DFT results

Formula; Symmetry; Case; Theory; Remark; Result; measured
Ge₂Te₃; R3̄m; (011̄8) facet; r²SCAN+rVV10; -; surface energy 0.33 J/m²; -
SrNbNO₂; P4mm; [100]–[001] shear strain: +3%; HSEsol; -; calculated smallest direct gap 3.287 eV; unstrained SrNbNO2 (perovskite, I4/mcm): band gap 1.8 eV (powder, UV-vis diffuse reflectance spectroscopy)
Ca₆Pt₂Au; P3̄1m; -; DFT (PBEsol); -; formation energy -0.58 eV per atom; -
CdZn₃Se₂Te₂; R3m; -; r2SCAN meta-GGA; -; volume 27.1 Å³ per atom; -
Ag₂InGaSe₄; I4̄; -; r²SCAN+rVV10; -; distance to the next valence band 0.12 eV; -
Sr₂CaMgCl₈; Immm; -; TPSSh; -; calculated band gap 5.92 eV; -
Cd₂Zn₃S₂Se₃; R3m; -2% equibiaxial strain in (112̄0); HSE06 hybrid DFT; -; lowest optical phonon at the zone centre (negative if imaginary) 29.47 cm⁻¹; -
C₉H₈INO₂S; P1̄; at 6 gigapascals; HSE06+D3(BJ); doubtful: the cell isn't fully relaxed; lowest optical phonon at the zone centre (negative if imaginary) 59.86 cm⁻¹; -
Mn₄RhS₈; C2/m; -; r2SCAN meta-GGA; -; "mean phonon frequency (Mn) 196 cm-1; mean phonon frequency (Rh) 162 cm-1; mean phonon frequency (S) 253 cm-1"; -
ZnTe; P6₃mc; wavelength: 1550; at 1550 nm, r²SCAN carried to HSE06's gap by Miller's rule; -; "largest phase-matched effective d at 1550 nm 0.00 pm/V; phase-matched d²/n³ at 1550 nm 0.00 pm²/V²; powder's d at 1550 nm 28.68 pm/V; largest d for like polarisations at 1550 nm 57.01 pm/V"; -
MgGeO₃; P2₁/m; -; r²SCAN + SOC; -; "valence spin splitting 0.00 meV; valence spin splitting coefficient α 0.00 eV Å; conduction spin splitting 0.00 meV; conduction spin splitting coefficient α 0.00 eV Å"; -
Mn2TiSi; Fm-3m; -; r2SCAN meta-GGA; -; "unscreened plasma energy of free electrons 3.19 eV; lowest plasmon 21.08 eV; sunlight absorbed by an opaque piece 49 %; daylight through a 10 nm film 16 %; mean interband ε2 from 800 to 2500 nm 18"; -
Mn₂AuC; P6₃/mmc; -; r2SCAN meta-GGA; -; "field gradient Vzz (Mn) 0.20 ×10²¹ V/m²; field gradient's asymmetry (Mn) 0.00; quadrupole coupling size (Mn) 1.61 MHz; highest NQR line (Mn) 0.482 MHz; field gradient's asymmetry (C) 0.00"; -
TiMnRhGe; F4̄3m; -0.8% equibiaxial strain in (001); HSE06 hybrid DFT; -; lowest optical phonon at the zone centre (negative if imaginary) 222.7 cm⁻¹; -
Rh₇Sn; P4/mmm; -; Ziman's formula (on r²SCAN's electron-phonon coupling, with PBEsol's spin-orbit correction); -; rise of the phonon-limited resistivity with temperature at 300 K in r2SCAN, with any correction for spin-orbit coupling 0.367 % per K; -
La₈Cu₂Al; C2/m; -; r2SCAN meta-GGA; -; formation energy -0.13 eV per atom; -
Hf₂ScCu₃Al₆; C2/m; -; HSE06 hybrid DFT; -; "density of states within about 0.4 eV of the Fermi level 0.300 states/eV per atom; highest zone-centre vibration of the computed cell 380.8 cm⁻¹; energy of mixing from HfCuAl2 and ScCuAl2 in the P4/mmm structure -5.335 meV/atom"; -
CaOs₂P₂; I4/mmm; -; r2SCAN meta-GGA; -; "states at the Fermi level per eV per atom of its element (Ca 3d) 0.15; states at the Fermi level per eV per atom of its element (Os 5d) 0.30; states at the Fermi level per eV per atom of its element (P 3p) 0.11"; -
LaPt₃P; I4mm; -; r2SCAN meta-GGA; -; formation energy -1.11 eV per atom; -
CaCu₃Ti₄O₁₂; Im3̄; -; r²SCAN and HSE06; -; "strongest infrared line 104 cm-1; strongest infrared line's intensity 13724 km/mol; total infrared intensity 36786 km/mol; highest polar longitudinal frequency 784 cm-1"; -
Ba₂IrAu; P2₁/m; -; r2SCAN meta-GGA; -; "root-mean-square Fermi velocity 3.23 10⁵ m/s; plasma frequency along a 2.23 eV; plasma frequency along b 2.99 eV; plasma frequency along c 2.18 eV"; -
ScSb2O4Cl; P4/mmm; -; Hartree-Fock; -; calculated smallest direct gap 8.602 eV; -
RbMgUBr6; P-31c; -; r²SCAN+U; -; volume 38.4 Å³ per atom; -
LaAsS; Pnma; -; HSE06 + SOC; -; "undoped conductivity over relaxation time (a, 300 K) 0.015 ×10¹⁸ per Ω m s; undoped conductivity over relaxation time (a, 600 K) 0.084 ×10¹⁸ per Ω m s; undoped conductivity over relaxation time (a, 900 K) 0.21 ×10¹⁸ per Ω m s; undoped conductivity over relaxation time (b, 300 K) 2.0 ×10¹⁸ per Ω m s; undoped conductivity over relaxation time (b, 600 K) 9.2 ×10¹⁸ per Ω m s; undoped conductivity over relaxation time (b, 900 K) 17 ×10¹⁸ per Ω m s"; -
SrCaMg4Al4N8; P1; +2.25% biaxial strain in the (001) plane; HSE06+BSE; -; refractive index at 589 nm with excitons 2.362; -
PtSi; R3̄m; -; r2SCAN meta-GGA; -; "plasma frequency 7.73 eV; rms Fermi velocity 11.4 ×10⁵ m/s; resistivity times mean free path 9.69 ×10⁻¹⁶ Ω m²; lowest plasma frequency 7.09 eV; highest plasma frequency 8.03 eV; resistivity times mean free path along best axis 9.20 ×10⁻¹⁶ Ω m²"; PtSi (Pnma): plasma energy 3.69 eV (film, IR ellipsometry)
ZnInGaTe2Se2; P1; -; r²SCAN + SOC; -; "undoped Seebeck coefficient (best conducting, 900 K) -352 μV/K; undoped Seebeck coefficient (second, 900 K) -651 μV/K; undoped Seebeck coefficient (third, 900 K) -600 μV/K"; -
LaZn₃As₃; Pnma; point defect C_As, 4c site (0.41, 0.25, 0.38); HSE06 hybrid DFT; -; "transition level above valence band (0/-1) 0.00 eV; transition level below conduction band (0/-1) 0.44 eV"; -
a-B-H-N (27 at.% H and 27 at.% N, balance B, mass density 2.363 g cm⁻³); -; -; r²SCAN+rVV10; "a learned potential made the glass; the glass is under strong stress"; "harmonic heat capacity (500 K) 1.63 J/(g K); harmonic heat capacity (600 K) 1.84 J/(g K)"; -
CdBeTe2; Pmc21; -; r²SCAN+rVV10 and r²SCAN; -; "largest longitudinal e 0.06 C/m²; largest longitudinal d 1.2 pC/N; largest shear d 2.5 pC/N; size of hydrostatic d 0.8 pC/N; largest longitudinal g 13.8 mV m/N; largest thickness coupling k2 0.1 %"; -
InGa₂P₃; P3m1; (0001) biaxial strain, ε_∥ = +1.6%, ε_⊥ = 0; HSE06 hybrid DFT; -; calculated smallest direct gap 1.686 eV; -
BaNi₂(PO₄)₂; R3̄; temperature: 300 K; r²SCAN+U; -; "lattice thermal conductivity within one 100 nm grain (a) 4.8 W/(m K); lattice thermal conductivity within one 100 nm grain (b) 4.8 W/(m K); lattice thermal conductivity within one 100 nm grain (c) 1.6 W/(m K)"; -